Computed values

DFT-HSE06 run on Hg2 Pb1 S3 (space group P3m1) finished: heat of formation = -0.2 eV/atom
DFT-r2SCAN run on Li2 O2 (space group Immm) finished: mean net atomic charge of Li from Bader analysis = 0.90 e, mean net atomic charge of O from Bader analysis = -0.90 e
DFT-r2SCAN run on Au1 Cu2 La3 (space group P-3m1) finished: heat of formation = -0.3 eV/atom
DFT-r2SCAN run on Au4 Mg3 Ta1 (space group P4/mmm) finished: ρ_calc = 12.46 g/cm³, mean NN distance = 2.833 Å, lattice parameter a = 3.102 Å, c lattice constant = 14.43 Å, average distance from the Ta site to its 14 nearest neighbors = 3.052 Å
DFT-r2SCAN run on Ag3 F2 Se1 (011) surface (space group Immm), terminated by F over Ag and, on the other side, terminated by Ag over F finished: surface energy averaged over both terminations = 0.45 J m⁻², directionally averaged mean tensile surface stress f = -0.4 N/m
r2SCAN+U+rVV10 run on Fr2MnCl5 (space group I4mm) finished: size of the spin moment per manganese atom with spin-orbit interaction included = 3.72 μ_B, net μ_spin (SOC) = 4.00 μB per formula unit
a hybrid's calculation of manganese's light (HSE06 ΔSCF on r2SCAN+U's structure, scaled to measurement) run on Mg3 O6 Te1 (space group C2/c) finished: Mn²⁺ emission energy = 2.28 eV
r2SCAN+rVV10 run on H1 P1 Rb1 Se3 (space group C2/m) finished: E_above_hull = 2 meV atom⁻¹, cohesive energy (E_coh) = 3.01 eV/atom, ρ_calc = 3.77 g/cm³
DFT-r2SCAN run on Cl8 Li5 Sc1 (space group Cmmm) finished: electron occupation of the 3d subshell per scandium atom = 1.5, electron occupation of the 3p subshell per chlorine atom = 5.6, chlorine 3p band centre (filled states only, valence band top at zero) = -1.30 eV
DFT-r2SCAN run on Ca3Ni2Sn7 (space group Cmmm) finished: Ni-site Vzz = -1.43 ×10²¹ V/m², ηQ(Ni) = 0.37, absolute value of eQV_zz/h at the nickel nucleus = 5.60 MHz, maximum nickel nuclear quadrupole resonance (NQR) frequency = 2.86 MHz
DFT (LDA) run on Al1 Ga7 Se7 Te1 (space group P3m1) finished: calculated Eg = 0.5 eV
DFT-r2SCAN run on C6 Cl1 La2 N6 O6 Rb1 (space group P63/m) finished: calculated Eg = 4.8 eV